RPBE gives Co$_2$MgEr$_2$ (001) in Cmmm, orthorhombic (remark: on the Er side of (001), with the saddle 0.65 eV below the gas) a RPBE energy barrier for dissociative chemisorption of N$_2$(g) of 0.00 eV.
PBE predicts that fluorite-type Ga$_2$Pt (+2.25% shear strain between [110] and [001]) (remark: without LO-TO splitting) has a highest phonon wavenumber at q = 0 (without LO–TO splitting) of 166 cm^-1.
PBEsol gives NaSbF$_6$ in Fm$\bar{3}$m, cubic (remark: without LO-TO splitting) a highest phonon wavenumber at q = 0 (without LO–TO splitting) of 628 cm^-1.
r2SCAN predicts that cubic ZrZnF$_6$ has a bulk elastic modulus of 91 GPa.
PBEsol predicts that LaC$_2$ in I4/mmm, tetragonal (on the lattice of CaC2) has an average DOS within approximately ±0.2 eV of the Fermi level of 0.297 states/eV per atom and a mean carrier speed at the Fermi energy of 7.970 10⁵ m/s.
LDA gives In$_2$AgLiTe$_4$ in I$\bar{4}$, tetragonal a G$_H$ of 13.32 GPa, a VRH-averaged elastic modulus E of 35.75 GPa, a maximum zone-centre vibrational frequency of the computational cell of 345.9 cm^-1, an enthalpy of mixing ΔH$_{mix}$ from the I$\bar{4}$2d end members AgInTe$_2$ and LiInTe$_2$ of 0.705 meV/atom, a Poisson's ratio from the Hill-averaged bulk and shear moduli of 0.342 and an isotropic aggregate V$_P$ of 3.126 km s⁻¹.
r²SCAN+U predicts that VZrPb$_2$O$_6$ in I4mm, tetragonal has a ΔE vs. competing phases of 43 meV/atom.
PBE gives Ga$_2$Y in P6/mmm, hexagonal a volume of 21.3 A^3/atom. As measured, it has a volume of 21.10 Å³/atom (diffraction).
r²SCAN+rVV10 predicts that GaAsO$_3$ in Pnma, orthorhombic has a D$_{calc}$ of 6.09 g/cm3, a ΔE vs. competing phases of 157 meV/atom and a cohesive energy of 4.49 eV atom⁻¹.
PET-OMat-S (machine-learned potential) gives TaAu$_3$Se$_2$Te$_2$ in Cmm2, orthorhombic a lowest optical-branch frequency at the BZ center (negative for an imaginary mode) of 31.67 cm^-1.
PBE force theorem predicts that Fe7P in Im-3m (transition: Curie) has a Curie–Weiss temperature from the magnetic force theorem of 1541 K, a force-theorem magnon bandwidth of 722 meV and a force-theorem spin wave stiffness coefficient of 140 meV Å².
r2SCAN predicts that K2NiF4-type Ca$_2$GeO$_4$ has a static dielectric constant of 20.8.